Computed values

formula & space group & system & measured & functional & remark & result \\
\hline
Na$_{2}$Er$_{2}$O(BO$_{3}$)$_{2}$ & No. 14 & - & - & HSE06 & 4f levels left out & calculated minimum vertical gap between the valence and conduction bands 6.17 eV \\
NbCo$_{2}$Cu & No. 225 & +1.5% biaxial strain in the (001) plane, other dimensions held & - & PBEsol & - & softest optical mode frequency at q = 0 (negative if unstable) 195.0 cm-1 \\
Fe$_{3}$Co$_{4}$Al & No. 123 & - & - & r2SCAN & - & unscreened plasma energy of the conduction electrons 5.71 eV; smallest principal Drude plasma energy ħω_p 5.62 eV; lowest plasmon energy ħω_pl 17.09 eV; absorptance averaged over the solar spectrum in the opaque limit 40 %; T$_{lum}$ (film thickness 10 nm) 19 %; hyperbolic window width 0.00 eV \\
szomolnokite (FeSO4·H2O) & C2/c & - & bulk modulus 45 GPa (high-pressure diffraction) & HSE06+D3 & D3 may have made this false & bulk modulus B 54 GPa \\